formula & symmetry & case & theory & volume [Å³/atom] & measured \\
\hline
Ca₈IrIn₂ & #12 & - & DFT-r2SCAN & 31 & - \\
CsCuPS₃ & #14 & - & r2SCAN+rVV10 & 25 & - \\
Ti₄V₅ & #139 & - & DFT-r2SCAN & 15 & - \\
MgIn₆As₄Se₄ & #216 & - & r2SCAN+rVV10 & 29 & - \\
CaCo₂P₂ & #139 & - & DFT-r2SCAN & 14 & - \\
Cu2ZnSiS4 & Pc & - & r2SCAN+D3(BJ) & 18 & Cu2ZnSiS4 (Pmn21): volume = 18.26 Å³/atom (296 K, diffraction) \\
Cs₂Cu₃SnF₁₂ & #166 & - & r2SCAN+U & 17 & - \\
Hf2ZrAu & P4/mmm & - & DFT-r2SCAN & 21 & - \\
Hg₈Cd₃WTe₈S₄ & #8 & - & DFT-r2SCAN & 32 & - \\
CsSb₂O₆ & #227 & - & r2SCAN+rVV10 & 15 & - \\
Cs3TaS2Se2 & Fmm2 & +2% biaxial strain in the (001) plane & DFT-r2SCAN & 41 & - \\
Ru₃Sn₇ & #229 & - & MACE-MPA-0 (a learned potential that was trained on PBE), at its own relaxed structure and not DFT's & 21 & volume = 20.46 Å³/atom (293 K, diffraction) \\
LaYBi₂ & #166 & - & r2SCAN+rVV10 & 34 & - \\
Ta₅C₃P₂ & #166 & - & DFT-HSE06 & 13 & - \\
ZrSeTe & #1 & - & rev-vdW-DF2 & 28 & - \\
La₂Pd₄Si₃P & #99 & - & DFT-r2SCAN & 18 & - \\
AlCr₅S₈ & #216 & - & DFT-r2SCAN & 18 & - \\
In₃Ga₄P₄As₃ & #160 & - & HSE12s & 24 & - \\
Ba₃HfIr₂O₉ & #194 & - & DFT-r2SCAN & 14 & - \\
PdPtNi₂Ge₂ & #99 & - & DFT-PBEsol & 13 & - \\
Mg₅S₄Te & #119 & - & TM & 24 & - \\
TiPtSi & #189 & - & DFT-r2SCAN & 15 & - \\
PrPdSn & #189 & - & DFT-r2SCAN & 23 & PrPdSn (Pnma): volume = 23.26 Å³/atom (diffraction) \\
TaNbPt₂ & #12 & +0.8% isotropic strain within the (001) plane & PET-MAD-S 1.6 (machine-learned potential) & 16 & - \\